First-principles data

Mg2GeO4 (Fd-3m); Boltzmann equation in r2SCAN; off-diagonal fraction κOD/κL at 300 K (BTE, r2SCAN): 2.00 %; κL,max/κL,min at 300 K (r2SCAN, BTE): 1.00; lowest principal lattice thermal conductivity at 300 K from the phonon Boltzmann equation with r2SCAN force constants: 34.30 W/m·K; mean relative spectral width of the phonon modes at 300 K from Boltzmann transport theory at the r²SCAN level: 0.75 %; directionally averaged lattice thermal conductivity κL at 300 K from the r2SCAN phonon BTE: 34.30 W/m·K; r²SCAN κl,avg at T = 300 K and grain size d = 20 nm: 9.18 W/m·K
aluminum antimonide (P6_3mc, hexagonal); Boltzmann equation in r2SCAN; off-diagonal fraction κOD/κL at 300 K (BTE, r2SCAN): 0.09 %; κL,max/κL,min at 300 K (r2SCAN, BTE): 1.18; lowest principal lattice thermal conductivity at 300 K from the phonon Boltzmann equation with r2SCAN force constants: 42.99 W/m·K; mean relative spectral width of the phonon modes at 300 K from Boltzmann transport theory at the r²SCAN level: 0.17 %; directionally averaged lattice thermal conductivity κL at 300 K from the r2SCAN phonon BTE: 48.26 W/m·K [measured: AlSb (F-43m): thermal conductivity = 57 W/(m K) (300 K, handbook value)]
beta-NaFeO2-type magnesium tin nitride; Boltzmann equation in r2SCAN+rVV10; off-diagonal fraction κOD/κL at 300 K (BTE, r2SCAN): 0.22 %; ratio of the largest to the smallest principal lattice thermal conductivity at 300 K in r2SCAN with van der Waals interactions: 1.13; lowest directional κL at 300 K (r2SCAN+vdW): 42.51 W/m·K; mode-averaged phonon linewidth normalized by frequency at 300 K in r2SCAN with van der Waals corrections: 0.4 %; directionally averaged lattice thermal conductivity κL at 300 K from the r2SCAN phonon BTE: 44.58 W/m·K
Rb2MgSnTe4 (I-42m); Boltzmann equation in r2SCAN+rVV10; off-diagonal fraction κOD/κL at 300 K (BTE, r2SCAN): 5.47 %; ratio of the largest to the smallest principal lattice thermal conductivity at 300 K in r2SCAN with van der Waals interactions: 1.94; lowest directional κL at 300 K (r2SCAN+vdW): 0.92 W/m·K; mode-averaged phonon linewidth normalized by frequency at 300 K in r2SCAN with van der Waals corrections: 1.8 %; directionally averaged lattice thermal conductivity κL at 300 K from the r2SCAN phonon BTE: 1.20 W/m·K
Er2InH2 (I4/mmm); Boltzmann equation in r2SCAN; off-diagonal fraction κOD/κL at 300 K (BTE, r2SCAN): 0.99 %; mean relative spectral width of the phonon modes at 300 K from Boltzmann transport theory at the r²SCAN level: 1.06 %
half-Heusler LiAlSi; Boltzmann equation in r2SCAN; off-diagonal fraction κOD/κL at 300 K (BTE, r2SCAN): 0.62 %; κL,max/κL,min at 300 K (r2SCAN, BTE): 1.00; lowest principal lattice thermal conductivity at 300 K from the phonon Boltzmann equation with r2SCAN force constants: 21.00 W/m·K; mean relative spectral width of the phonon modes at 300 K from Boltzmann transport theory at the r²SCAN level: 0.71 %; directionally averaged lattice thermal conductivity κL at 300 K from the r2SCAN phonon BTE: 21.00 W/m·K
half-Heusler TiNiSn (F-43m); Boltzmann equation in r2SCAN+rVV10; off-diagonal fraction κOD/κL at 300 K (BTE, r2SCAN): 0.46 %; κL,max/κL,min at 300 K (r2SCAN, BTE): 1.00; lowest principal lattice thermal conductivity at 300 K from the phonon Boltzmann equation with r2SCAN force constants: 18.60 W/m·K; mean relative spectral width of the phonon modes at 300 K from Boltzmann transport theory at the r²SCAN level: 0.55 %; average lattice thermal conductivity at 300 K (r2SCAN+rVV10): 18.6 W/m·K [measured: thermal conductivity = 9 W/(m K) (half-Heusler, polycrystal, 298 K, approximate, total)]
CaBi2Ta2O9 (Cmc21); Boltzmann equation in r2SCAN; off-diagonal fraction κOD/κL at 300 K (BTE, r2SCAN): 41.07 %; κL,max/κL,min at 300 K (r2SCAN, BTE): 2.08; lowest principal lattice thermal conductivity at 300 K from the phonon Boltzmann equation with r2SCAN force constants: 0.88 W/m·K; mean relative spectral width of the phonon modes at 300 K from Boltzmann transport theory at the r²SCAN level: 4.49 %; directionally averaged lattice thermal conductivity κL at 300 K from the r2SCAN phonon BTE: 1.51 W/m·K
CdGaON (Pca2_1, orthorhombic); Boltzmann equation in r2SCAN; off-diagonal fraction κOD/κL at 300 K (BTE, r2SCAN): 1.16 %; κL,max/κL,min at 300 K (r2SCAN, BTE): 1.38; lattice thermal conductivity along the least conductive direction at 300 K (r2SCAN): 12.2 W/m·K; mean relative spectral width of the phonon modes at 300 K from Boltzmann transport theory at the r²SCAN level: 0.95 %; directionally averaged lattice thermal conductivity κL at 300 K from the r2SCAN phonon BTE: 14.08 W/m·K
Cu2ZnSiSeS3 (Cm, monoclinic); Boltzmann equation in r2SCAN; off-diagonal fraction κOD/κL at 300 K (BTE, r2SCAN): 1.70 %; κL,max/κL,min (r2SCAN, 300 K): 1.15; lattice thermal conductivity along the least conductive direction at 300 K (r2SCAN): 6.47 W/m·K; mean relative phonon linewidth at 300 K (r2SCAN): 2.5 %; directionally averaged lattice thermal conductivity κL at 300 K from the r2SCAN phonon BTE: 6.82 W/m·K
GaSi2PO2N4 (P21); Boltzmann equation in r2SCAN; off-diagonal fraction κOD/κL at 300 K (BTE, r2SCAN): 0.44 %; κL,max/κL,min at 300 K (r2SCAN, BTE): 1.79; lattice thermal conductivity along the least conductive direction at 300 K (r2SCAN): 24.4 W/m·K; mean relative spectral width of the phonon modes at 300 K from Boltzmann transport theory at the r²SCAN level: 0.55 %; directionally averaged lattice thermal conductivity κL at 300 K from the r2SCAN phonon BTE: 35.77 W/m·K
YZrO3 (C2, monoclinic); Boltzmann equation in r2SCAN; off-diagonal fraction κOD/κL at 300 K (BTE, r2SCAN): 29.00 %; κL,max/κL,min at 300 K (r2SCAN, BTE): 1.10; lowest principal lattice thermal conductivity at 300 K from the phonon Boltzmann equation with r2SCAN force constants: 2.53 W/m·K; mean relative spectral width of the phonon modes at 300 K from Boltzmann transport theory at the r²SCAN level: 3.80 %; directionally averaged lattice thermal conductivity κL at 300 K from the r2SCAN phonon BTE: 2.66 W/m·K
BaCa2MgSi2O8 (P-3); Boltzmann equation in r2SCAN; off-diagonal fraction κOD/κL at 300 K (BTE, r2SCAN): 12.55 %; κL,max/κL,min at 300 K (r2SCAN, BTE): 1.23; lowest principal lattice thermal conductivity at 300 K from the phonon Boltzmann equation with r2SCAN force constants: 3.16 W/m·K; mean relative phonon linewidth at 300 K (r2SCAN): 2.1 %; directionally averaged lattice thermal conductivity κL at 300 K from the r2SCAN phonon BTE: 3.40 W/m·K
HgCd2ZnSe4 (I-42m, tetragonal); Boltzmann equation in r2SCAN+rVV10; off-diagonal fraction κOD/κL at 300 K (BTE, r2SCAN): 7.68 %; κL,max/κL,min at 300 K (r2SCAN, BTE): 1.07; lowest principal lattice thermal conductivity at 300 K from the phonon Boltzmann equation with r2SCAN force constants: 1.35 W/m·K; mode-averaged phonon linewidth normalized by frequency at 300 K in r2SCAN with van der Waals corrections: 3.6 %; directionally averaged lattice thermal conductivity κL at 300 K from the r2SCAN phonon BTE: 1.42 W/m·K